{"formula": "Ir3Si (U3Si type, I4/mcm, 16 atoms per cell)", "source": "measured", "cell volume": "216.9 Å³, or 13.56 Å³ per atom"}
{"formula": "NH4F (wurtzite, P63mc, 12 atoms per cell, 298 K)", "source": "measured", "cell volume": "122.3 Å³, or 10.19 Å³ per atom"}
{"formula": "KZn4SbO7 (P63mc, 26 atoms per cell, 293 K, diffraction)", "source": "measured", "cell volume": "324.9 Å³, or 12.50 Å³ per atom"}
{"formula": "SrV2CuO7 (Pnma, Z = 4, diffraction)", "source": "measured", "cell volume": "587.4 Å³, or 13.35 Å³ per atom"}
{"formula": "MgFe2O4 (magnesioferrite, cubic spinel, Fd-3m, 56 atoms per cell, X-ray powder diffraction)", "source": "measured", "cell volume": "587.4 Å³, or 10.49 Å³ per atom"}
{"formula": "K2TiF6 (trigonal, P-3m1, 9 atoms per cell)", "source": "measured", "cell volume": "131.7 Å³, or 14.63 Å³ per atom"}
{"formula": "B4C (R-3m, hexagonal axes, Z = 9)", "source": "measured", "cell volume": "333.2 Å³, or 7.41 Å³ per atom"}
{"formula": "MnO2 (β, rutile type, P42/mnm, 6 atoms per cell)", "source": "measured", "cell volume": "55.48 Å³, or 9.25 Å³ per atom"}
{"formula": "Dy3Al2Ni6 (Im-3m, 44 atoms per cell, diffraction)", "source": "measured", "cell volume": "709.3 Å³, or 16.12 Å³ per atom"}
{"formula": "H4Pb3C6N6O8 (C2/c, Z = 4, 293 K, diffraction)", "source": "measured", "cell volume": "1227 Å³, or 11.36 Å³ per atom"}
{"formula": "Cs2AgBiBr6 (cubic double perovskite, Fm-3m, 40 atoms per cell, single crystal, 298 K)", "source": "measured", "cell volume": "1424 Å³, or 35.60 Å³ per atom"}
{"formula": "YB6 (cubic, Pm-3m, 7 atoms per cell)", "source": "measured", "cell volume": "68.92 Å³, or 9.85 Å³ per atom"}
{"formula": "ZrSiS (P4/nmm, 6 atoms per cell, diffraction)", "source": "measured", "cell volume": "101.2 Å³, or 16.86 Å³ per atom"}
{"formula": "Cr (gamma-Cr (A12, alpha-Mn type), I-43m, 58 atoms per cell)", "source": "measured", "cell volume": "663.1 Å³, or 11.43 Å³ per atom"}
{"formula": "TbTe (Fm-3m, Z = 4, diffraction)", "source": "measured", "cell volume": "231.1 Å³, or 28.89 Å³ per atom"}
{"formula": "As2Pt (Pa-3, Z = 4, diffraction)", "source": "measured", "cell volume": "212.6 Å³, or 17.71 Å³ per atom"}
{"formula": "TaSi2 (P6422, 9 atoms per cell, single crystal, single-crystal X-ray diffraction)", "source": "measured", "cell volume": "130 Å³, or 14.45 Å³ per atom"}
{"formula": "Si4MoPt3 (Pnma, 32 atoms per cell, 297 K, diffraction)", "source": "measured", "cell volume": "468.3 Å³, or 14.63 Å³ per atom"}
{"formula": "RbCoF3 (Pm-3m, Z = 1)", "source": "measured", "cell volume": "70.29 Å³, or 14.06 Å³ per atom"}
{"formula": "CoAsS (cobaltite, P213, Z = 4)", "source": "measured", "cell volume": "176.6 Å³, or 14.71 Å³ per atom"}
{"formula": "NbPO5 (P4/n, 14 atoms per cell, diffraction)", "source": "measured", "cell volume": "167.6 Å³, or 11.97 Å³ per atom"}
{"formula": "BN (hexagonal (B12), P63/mmc, 4 atoms per cell)", "source": "measured", "cell volume": "36.56 Å³, or 9.14 Å³ per atom"}
{"formula": "C7H5NdO7S (P-1, Z = 2, 293 K, diffraction)", "source": "measured", "cell volume": "457.9 Å³, or 10.90 Å³ per atom"}
{"formula": "PH6AuC4N2F6 (Pa-3, 80 atoms per cell, 90 K, diffraction)", "source": "measured", "cell volume": "944 Å³, or 11.80 Å³ per atom"}